Simulation summary

1. germanium telluride (GeTe), two-dimensional crystal: GGA-PBEsol IP 4.06 eV
2. hexagonal La₂Br₃Cl₃ in P6̄, #174: an estimate of the light of Ce³⁺ (PBEsol ΔSCF and a learned potential's force constants, scaled to measurement) estimated E_em (Ce³⁺, 5d→4f) 3.92 eV
3. orthorhombic hafnium oxide (HfO₂) in Pca2₁, #29, -1% strain applied along the [100] axis: GGA-PBEsol reciprocal of the direction-averaged inverse hole effective mass 1.843 m₀, total energy per atom referenced to zero strain 1.112 meV per atom, uniaxial stress σ (positive in tension) -3.303 GPa
4. GaAlAsSb in R3m, neutral Ga vacancy, 28-atom cell: GGA-PBE (remark: doubtful) total magnetization of the cell 0.251 μ_B, highest spin magnetic moment among all atomic sites 0.040 μ_B
5. trigonal rubidium hexafluorogermanate (Rb₂GeF₆) in P3̄m1, #164: HSE ΔH_f -2.87 eV/atom
6. tetragonal LaBiScAlO₆ in P4₂/m, #84: MACE-MPA-0 (machine-learned potential) highest zone-center phonon frequency of the computed cell 678.9 1/cm, energy relative to the I4̄ ordering 4.727 meV per atom
7. PdAu in R-3m, +1.2% uniaxial strain along [1-100]: GGA-PBEsol mean magnitude of the group velocity on the Fermi surface 4.994 10⁵ m/s, total energy per atom referenced to zero strain 0.803 meV per atom, uniaxial stress σ (positive in tension) 1.392 GPa
8. bismuth selenide (Bi₂Se₃), two-dimensional crystal, 2L, θ = 180°, Se atop Bi: LDA adhesion energy between the two layers 0.252 J/m²
9. tetragonal LiBa₂AgO₄ (lithium barium silver oxide) in I4/mmm, #139: r²SCAN+rVV10 calculated E_gap 1.11 eV
10. hexagonal CsLiLu₂O₄ (cesium lithium lutetium oxide) in P6₃mc, #186: r²SCAN net magnetization 0.00 μB/atom
11. trigonal LuCuS₂ (lutetium copper sulfide) in P3m1, #156: PBE0 calculated E_gap 2.99 eV
12. Ta3VC4 in Cmmm: GGA-PBEsol density 12.73 g/cm³, mean nearest-neighbour distance 2.171 Å, unit-cell edge length a 6.174 Å, unit cell dimension b 8.742 Å, cell parameter along the c axis 3.103 Å, average nearest-neighbor distance at the 6-coordinate V site 2.158 Å
13. trigonal MgBe₂As₂ (magnesium beryllium arsenide) in P3̄m1, #164: r²SCAN, of the electrons alone, at long wavelengths n 3.065, linear birefringence 0.016
14. tetragonal Li₂MoSn₆ intermetallic in I4/m, #87: r²SCAN net magnetization 0.00 μB/atom
15. cubic WNbMo₂ intermetallic in Fm3̄m, #225, same cell size and shape as TaNbMo₂: r²SCAN (remark: doubtful) electronic DOS in a window of about ±0.2 eV centered on the Fermi energy 0.450 states/eV per atom
16. Li3BiO4 in P42/mnm: r²SCAN ΔH_f -1.68 eV/atom
17. trigonal HfTa₂C₃ (hafnium tantalum carbide) in P3̄m1, #164: GGA-PBE electronic DOS in a window of about ±0.2 eV centered on the Fermi energy 0.260 states/eV per atom
18. C11b FeAl₂: r²SCAN calculated largest eigenvalue gap in the neighborhood of the Fermi level 0.342 eV, calculated E_LUMO − E_HOMO 0.342 eV
19. rhombohedral potassium iodate: HSE ion-clamped dielectric constant 3.03, min ω_opt(Γ) 80 1/cm, highest Γ-point phonon frequency including LO–TO splitting 839 1/cm
20. cubic Li₃AgBr₄ (lithium silver bromide) in Pm3̄m, #221: HSE calculated E_gap 2.58 eV
21. orthorhombic Cr₅F₁₁ (chromium fluoride) in Amm2, #38: r²SCAN+U density 3.48 g/cm³
22. monoclinic Gd₄BiO₄Br in C2/m, #12: r²SCAN+rVV10 density 8.29 g/cm³, cohesive energy (E_coh) 6.35 eV/atom, DOS(E_F) 0.115 per eV per atom
23. monoclinic Cs₂PoSe₃ in Cm, #8: HSE calculated smallest valence-to-conduction band separation at the same k-point 2.37 eV
24. alpha-LiAlO2 in R-3m, +1.6% biaxial strain in the (11-20) plane: GGA-PBE calculated direct band gap 6.238 eV
25. monoclinic potassium cyanamide (K₂CN₂) in C2/m, #12: r²SCAN ΔH_f -0.60 eV/atom
26. B2 TiRu in Pm3̄m, #221, P = 1.5 GPa: GGA-PBEsol electronic DOS in a window of about ±0.2 eV centered on the Fermi energy 0.253 states/eV per atom, mean magnitude of the group velocity on the Fermi surface 7.406 10⁵ m/s, unscreened plasma energy averaged over polarisation directions 5.019 eV, direction-averaged resistivity scaling figure of merit (ρ_0λ) 14.33 10⁻¹⁶ Ω m²
27. rhombohedral AlBAs₂ in R3m, #160: PET-OMAD-S (machine-learned potential) (remark: without LO-TO splitting) top zone-centre optical mode 622 1/cm
28. gallium arsenide (GaAs), P = 1 GPa: Tersoff (force field) cell volume per atom 22.3 Å3/atom [measured: GaAs (F-43m) at ambient pressure: volume 22.59 Å³/atom (diffraction)]
29. hexagonal Ti₄AlCO₂ in P6₃/mmc, #194: r²SCAN density 4.75 g/cm³, ΔE vs. competing phases 59 meV per atom, cohesive energy (E_coh) 6.21 eV/atom, DOS(E_F) 0.54 per eV per atom
30. hollandite KTi₄O₈: GGA-PBE density 3.82 g/cm³, ΔE vs. competing phases 11 meV per atom, cohesive energy (E_coh) 6.53 eV/atom, DOS(E_F) 0.46 per eV per atom
31. LiFeScS3 in Cmc21: r²SCAN+rVV10 ΔH_f -1.44 eV/atom
32. hexagonal NaLa₃Se₅ (sodium lanthanum selenide) in P6₃/mcm, #193: HSE calculated smallest valence-to-conduction band separation at the same k-point 1.34 eV